M06-SX predicts that zinc blende GaSb ((001) plane strained biaxially by -2%) has a calculated band gap of 1.1 eV. Experiment gives unstrained GaSb (zincblende, F-43m) a band gap of 0.7 eV (300 K). PET-OMat-S (machine-learned potential) gives Ni2CuAl (space group I-4m2) a volume of 12 Å³ per atom. r2SCAN+rVV10 predicts that V4WC4N (space group R-3m) has a volume of 9 Å³ per atom. r2SCAN with HSE06 band edges gives Co_Cd in cubic CdS (space group F-43m) an emission width at 300 K (electron capture at charge +1) of 0.29 eV. r2SCAN+rVV10 predicts that Ti3VS8 (space group R-3m) has a largest spin moment within a sphere of 1.01 μB. r2SCAN with HSE06 band edges predicts that Cl_O in scheelite ScVO4 (remark: further charges may be stable) has a unpaired electrons (charge +1) of 0.00 and a unpaired electrons (charge 0) of 1. DFT-r2SCAN predicts that Ba2Ir2Si2B (space group C2/m) has an elastic constant (C46) of -1.3 GPa. DFT-r2SCAN gives Fe3Co5 (space group R-3m) a colour CIELAB (L*) of 77, a colour CIELAB (a*) of 3, a colour CIELAB (b*) of 1 and a colour CIELAB (C*) of 3. DFT-r2SCAN gives AgCo3Pd2Se8 (space group R3m) a formation energy of -0.3 eV per atom. DFT-r2SCAN gives VMoB2 (space group Pmc21) a colour CIELAB (L*) of 77, a colour CIELAB (a*) of 1, a colour CIELAB (b*) of 4 and a colour CIELAB (C*) of 5. r2SCAN+rVV10 shifted to the HSE06 gap gives SrPbS2 (space group P4/mmm) a calculated onset above band gap of 0.18 eV, an onset of direct absorption at 10 per μm of 2.31 eV, a direct absorption at 589 nm of 6.0 per μm and an efficiency of an ideal solar cell 0.5 μm thick by direct absorption of 27.8 %. DFT-HSE06 gives a-Si23.7Mg14.5O61.8 (remark: a learned potential made the glass) a calculated gap with tail states of 5.514 eV. DFT-r2SCAN predicts that ScCuAu4Zn2 (space group R-3m) has a states at Fermi level with spin-orbit coupling of 0.33 per eV per atom. r2SCAN+rVV10 predicts that KAgS (space group Pnma) has a nearest neighbours (Ag–S) of 2.37 Å and a nearest neighbours (K–S) of 3.11 Å. DFT-r2SCAN gives Ru2GeP (space group P21/c) a mean Bader charge (Ru) of -0.05 e, a mean Bader charge (Ge) of 0.29 e and a mean Bader charge (P) of -0.18 e. DFT-r2SCAN predicts that Ba5SrAu5 (space group C2/m) has a states at Fermi level with spin-orbit coupling of 0.60 per eV per atom. r2SCAN+U predicts that Ag2CuMnO4 (space group P2/m) has a bulk modulus of 139 GPa. DFT-HSE06 gives CoNiZnSn (space group I-4m2) (in the unit cell of CoNiZnGe) a calculated band gap of 0.0 eV. DFT-r2SCAN predicts that V5Mn4Ga (space group P4/mmm) has a field gradient Vzz (Ga) of -3.57 ×10²¹ V/m², a field gradient's asymmetry (Ga) of 0.00, a quadrupole coupling size (Ga) of 14.8 MHz and a highest NQR line (Ga) of 7.38 MHz. r2SCAN+U gives MnPt3O6 (space group Cmmm) a mean spins with what they induce (Mn) of 5 μB. DFT-r2SCAN gives Ba3Ru2Sn7 (space group Cmmm) a mean Bader basin volume (Ba) of 27.0 Å³, a mean Bader basin volume (Ru) of 23.9 Å³ and a mean Bader basin volume (Sn) of 30.8 Å³. r2SCAN+U gives BaMn(PO4)ClF (space group P21/c) an elastic constant (C11) of 105 GPa, an elastic constant (C12) of 42.8 GPa, an elastic constant (C13) of 49.4 GPa, an elastic constant (C22) of 155 GPa, an elastic constant (C23) of 83.6 GPa and an elastic constant (C33) of 172 GPa. r2SCAN+U gives Mn3Nb6O11 (space group P-3m1) a vibrational free energy (50 K) of 63 meV/atom, a vibrational free energy (100 K) of 62 meV/atom, a vibrational free energy (200 K) of 54 meV/atom, a vibrational free energy (298 K) of 39 meV/atom, a vibrational free energy (600 K) of -45 meV/atom and a vibrational free energy (1000 K) of -213 meV/atom. DFT-r2SCAN gives Y3NiRh2 (space group P-3m1) a volume of 20 Å³ per atom.